Simulation summary

2H-carborundum, (101̄0) plane strained biaxially by -0.75% by r²SCAN -> calculated bandgap 2.65 eV [observed: unstrained SiC (2H, P63mc): band gap = 3.33 eV (indirect, exciton gap)]
CdGeN2 in P41212 by GW (G0W0@r²SCAN) -> calculated bandgap 2.15 eV
MnO₇Sb₂Zn in C2, no. 5, uniaxial [010] strain of +1.6%, laterally clamped by GGA-PBE -> calculated bandgap 0.00 eV
GeO₈Si₂Sn in P3, no. 143 by HSE06@PBE -> calculated bandgap 4.85 eV
bismuth zinc titanate (Bi₂ZnTiO₆) in P4mm, no. 99 by HSE06+D3 -> calculated bandgap 2.98 eV
CsFe₂O₈Y in P3̄m1, no. 164 by r²SCAN+U -> calculated bandgap 1.84 eV
BaFe₂O₅Sm in P4/mmm, no. 123 by HSE (remark: 4f levels left out) -> calculated bandgap 1.60 eV
CaSnZn in F4̄3m, no. 216 by HSE -> calculated bandgap 0.90 eV
In₂MgTe₃ in Immm, no. 71 by r²SCAN+rVV10 -> calculated bandgap 0.00 eV
A-type yttrium(III) oxide in P3̄m1, no. 164 by GGA-PBE -> calculated bandgap 4.25 eV [observed: Y2O3 (Ia-3): optical gap = 5.61 eV (polycrystal, Tauc analysis of the UV absorption edge)]
SSb₂Te₂ in C2/m, no. 12, (010) surface, d_slab = 8.3 Å by HSE (remark: doubtful: the cells may differ in a second way, such as a distortion that only some of them made, so their differences needn't come from the stated change) -> calculated bandgap 1.57 eV
GeMnNa₂S₄ in I4̄, no. 82 by HSE -> calculated bandgap 3.25 eV